Simulation summary

Calculations on YCo2B2 [I4/mmm] with PBEsol yield a density of states within about 0.2 eV of the Fermi level of 0.327 states/eV per atom, a shear modulus (Hill average) of 115.6 GPa, a Young's modulus (Hill average) of 277.0 GPa, an elastic constant C11 of 347.3 GPa, an elastic constant C12 of 112.3 GPa and an elastic constant C13 of 79.04 GPa.

With spin-polarised G0W0@HSE06, we obtain for Ni2ScSbO6 [R3] a margin from the conduction edge up to the lowest empty d level by G0W0 from HSE06 of 0.68 eV.

Calculations on LiAlSi [P4/nmm] with PBE+D3(BJ) yield a volume of 16.8 Å³/atom. When LiAlSi (F-43m) is measured, the volume is 17.38 Å³/atom (diffraction).

With r²SCAN, we obtain for AlHTe [Fdd2] a volume of 26.1 Å³/atom.

With PBEsol, we obtain for 3C-SiC [F-43m] (-3% uniaxial strain along [001]) a lowest optical phonon at the zone centre (negative if imaginary) of 792.5 cm⁻¹.

With r²SCAN, we obtain for BiSc₂ [I4/mmm] a density of 6.84 g/cm³, an energy above competing phases of 184 meV/atom, a cohesive energy of 3.92 eV/atom and a states at Fermi level of 0.79 per eV per atom.

With r²SCAN, we obtain for RbNaTe [Pbca] a density of 3.61 g/cm³, an energy above competing phases of 45 meV/atom and a cohesive energy of 2.53 eV/atom.

With PBE, we obtain for TiSnBa₂O₆ [Fm3̄m] (under biaxial strain of +1% in the (001) plane) a lowest optical phonon at the zone centre (negative if imaginary) of 108.1 cm⁻¹, a mean electronic relative permittivity of 5.370, a long-wavelength refractive index (mean over directions) of 2.317 and a birefringence (extraordinary less ordinary index) of 0.001.